DFT results

compound, symmetry, system, functional, remark, result, expt.
NiAs-type SnCu, -, +2.4% (101̄0) biaxial strain, DFT-PBEsol, -, N(E) within ~0.2 eV of EF 0.335 states/eV per atom; Fermi velocity averaged over the Fermi surface 11.38 10⁵ m/s; elastic strain energy 8.834 meV per atom; average in-plane stress (tensile positive) 3.030 GPa, -
Co₅TlF₁₂, #65, -, PBE+U, -, maximum spin magnetic moment on a single atom 2.790 μ_B, -
YPd₄CuSn₂, #166, -, DFT (r2SCAN), -, CIE L* 73; CIELAB a* 8; CIE 1976 b* coordinate 5; chroma in the CIE L*a*b* colour space 10, -
VIr2Pt, P4/mmm, -, DFT (r2SCAN), -, computed band gap including spin-orbit coupling 0.00 eV, -
ZrVPt₄Ga₂, #187, 1:1 superlattice, DFT (LDA), -, average volume per atom 15.7 A^3/atom, -
TaNb2Sn, P42/mmc, -, DFT (r2SCAN), "metallic, and in good metals electrons carry most of the heat", electronic part of the thermal conductivity at room temperature derived from the electrical resistivity via the W–F law 5.7 W/(m K); K/G 3.69; vl 4.74 km s⁻¹; transverse sound velocity 2.11 km s⁻¹; vm 2.38 km s⁻¹; Debye temperature (ΘD) 268 K; amorphous limit of the lattice thermal conductivity 0.71 W/(m K), -
ZrVGe, #129, -, r²SCAN+SOC, -, orbital magnetic moment of vanadium with spins along c -0.017 μ_B; orbital moment of V for a-axis magnetisation -0.019 μ_B, -
CaCr2O4, Pnma, -, r²SCAN+U, -, first-order pressure coefficient of the electronic gap 8.8 meV/GPa; computed slope of Eg versus the natural logarithm of volume -1.70 eV; computed dE_g^dir/d ln V -1.59 eV; slope of ln(magnetic moment) vs. ln(volume) 0.22; hydrostatic bulk modulus 194 GPa, "bulk modulus 183 GPa (295 K, synchrotron X-ray diffraction to 16.2 GPa)"